Calculated properties

[r²SCAN] K3VO3S in P21/m: G-modulus = 15.3 GPa, E = 38.1 GPa, transverse contraction ratio = 0.24, volumetric mass density = 2.49 g/cm3, bulk modulus B = 22.0 GPa, universal elastic anisotropy (AU) = 0.83
[PET-OMat-S (machine-learned potential)] AlCoIrTi in No. 216: longitudinal wave speed cL in a polycrystal = 5.390 km/s, polycrystalline shear wave velocity = 2.689 km/s, Debye temperature from elastic wave velocities = 376.1 K
[r²SCAN] TlCu2TaS4 in Ama2: ε∞ (r2SCAN) = 6.39
[GGA-PBEsol] Al6Nb in No. 12: theoretical band-gap energy = 0.00 eV
[r2SCAN+rVV10] MnNiSe3Sn in No. 11: EFG tensor eigenvalue Vzz for Ni = 2.48 ×10²¹ V/m², ηQ(Ni) = 0.09, magnitude of the Ni quadrupole coupling constant = 9.71 MHz, Ni NQR frequency ν_NQR (highest line) = 4.86 MHz, EFG tensor eigenvalue Vzz for Mn = -1.29 ×10²¹ V/m², ηQ(Mn) = 0.88
[r²SCAN] AgIn2La in No. 139: unscreened intraband plasma energy = 4.10 eV, minimum unscreened plasma energy over polarizations = 3.31 eV, first (lowest) plasmon energy = 11.51 eV, quasi-static Q_LSPR (−ε1/ε2) at 633 nm = 0.69, solar absorptance of an opaque sample = 33 %, luminous transmittance T_lum for a 10 nm thin film = 26 %
[r²SCAN] Ir3Rh3V2 in No. 38: mean atoms-in-molecules (AIM) basin volume for V = 8.7 Å^3, mean atoms-in-molecules (AIM) basin volume for Rh = 14.4 Å^3, mean atoms-in-molecules (AIM) basin volume for Ir = 16.1 Å^3
[r²SCAN] Al5HfTi2 in No. 139: minimum Ti–Al interatomic distance = 2.74 Å, minimum Hf–Al interatomic distance = 2.82 Å
[r2SCAN+rVV10] C14H12N2O3 in No. 2: formation energy from the elements = -0.21 eV atom⁻¹
[GGA-PBEsol] Mg2CuGaSe4 in I-4, at 6 GPa: theoretical band-gap energy = 1.35 eV
[GGA-PBEsol] Ni3Sn in No. 225: V/N = 12.5 Å^3/atom; vs experimental value: volume 13.37 Å³/atom (diffraction)
[r²SCAN] Ga3InSn3 in No. 148: EFG tensor eigenvalue Vzz for In = 2.87 ×10²¹ V/m², ηQ(In) = 0.00, magnitude of the In quadrupole coupling constant = 53.5 MHz, In NQR frequency ν_NQR (highest line) = 8.92 MHz, EFG tensor eigenvalue Vzz for Ga = 3.72 ×10²¹ V/m², ηQ(Ga) = 0.99
[r2SCAN+SOC] Co3GeMg2 in No. 166: MAE/V = 1.27 MJ/m³, magnetic anisotropy energy (MAE) = 0.22 meV per magnetic atom
[r2SCAN+rVV10] I4PdTl2 in No. 123: density-of-states mass of conduction electrons = 0.70 mₑ, Nc at 300 K = 1.5e+19 cm^-3, ΔE to next CB = 2.80 eV, effective mass (holes) = 0.54 mₑ, mdh* = 0.51 mₑ, Nv at 300 K = 9.2e+18 cm^-3
[HSE] CaOSnSr2 in No. 123: V/N = 25.8 Å^3/atom
[r²SCAN] La3O7Te in No. 63: EFG tensor eigenvalue Vzz for Te = 11.1 ×10²¹ V/m², ηQ(Te) = 0.15
[r²SCAN] Pt8Ta in No. 139: interband ε2 at 0.5 eV = 87, interband ε2 at 0.75 eV = 57, interband ε2 at 1 eV = 47, interband ε2 at 1.25 eV = 35, interband ε2 at 1.5 eV = 38, interband ε2 at 2 eV = 25
[r²SCAN] Ag3Ti in No. 129: EFG tensor eigenvalue Vzz for Ti = -0.05 ×10²¹ V/m², ηQ(Ti) = 0.00, magnitude of the Ti quadrupole coupling constant = 0.275 MHz, Ti NQR frequency ν_NQR (highest line) = 0.059 MHz
[r²SCAN] Fe3Ge2Zr in No. 194: net spin moment = 0.00 μB per atom
[r2SCAN+rVV10] AsTe2Tl in No. 160: in-plane (ab) electron effective mass = 0.24 mₑ, effective mass of electrons along the crystallographic c axis = 0.13 mₑ
[r²SCAN] ZrMnIr in Imma (remark: doubtful: it includes the strain energy of another functional's geometry): formation energy from the elements = -0.69 eV atom⁻¹
[rSCAN] Ga3P2As in Immm, on the lattice of In3P2As: density of electronic states g(E) within roughly 0.2 eV on either side of the Fermi level = 0.618 states/eV per atom
[r²SCAN] MgMn2Sb4O12 in P1, 121Sb Mössbauer spectrum: average isomer shift relative to InSb = 3.62 mm/s
[r2SCAN+rVV10] BiInZr in No. 129: EFG tensor eigenvalue Vzz for Zr = 2.15 ×10²¹ V/m², ηQ(Zr) = 0.00, magnitude of the Zr quadrupole coupling constant = 9.16 MHz, Zr NQR frequency ν_NQR (highest line) = 2.75 MHz, EFG tensor eigenvalue Vzz for In = -7.08 ×10²¹ V/m², ηQ(In) = 0.00
[r²SCAN] GeS2Sr in No. 6, at 600 K: 50% quantile of the κL-weighted phonon frequency distribution = 55 cm⁻¹, 90% quantile of the κL-weighted phonon frequency distribution = 145 cm⁻¹
[r2SCAN+rVV10] BaCsTe4V in No. 11: hull distance = 65 meV/atom, atomization energy per atom = 3.65 eV atom⁻¹, volumetric mass density = 5.06 g/cm3, formation energy per atom including spin-orbit coupling = -1.084 eV atom⁻¹
[r2SCAN+rVV10] In4S8Sn in No. 160: E_form of the lowest-energy stoichiometric antisite pair = -0.02 eV
[r²SCAN] ω-Zr in P6/mmm: a-axis CTE at 300 K = 9.2 ppm/K, thermal expansion coefficient along the b axis at 300 K = 9.2 ppm/K, αc(300 K) = 1.9 ppm/K; vs experimental value: Zr (α (hcp), P63/mmc): linear thermal expansion coefficient 5.6 10⁻⁶/K (in the basal plane), linear thermal expansion coefficient 6.4 10⁻⁶/K (along c)
[r²SCAN] pyrochlore Gd2Hf2O7: band gap pressure coefficient = -10.9 meV/GPa, theoretical slope of Eg versus the natural logarithm of volume = 1.98 eV, theoretical volume deformation potential of the minimum direct band gap = 2.17 eV, logarithmic derivative of the magnetic moment with respect to volume = 0.03, bulk modulus B = 182 GPa
[PET-OMat-S (machine-learned potential)] Ba2Ni2SnSbGe4 in Amm2 (remark: without LO-TO splitting): ω_max(Γ) = 188 cm⁻¹
[r²SCAN] Be2O7RaSi2 in No. 31: energy offset between the first and second valence bands = 0.00 eV
[PET-MAD-S 1.6 (machine-learned potential)] Ag2ScZn3 in No. 191: V/N = 16.9 Å^3/atom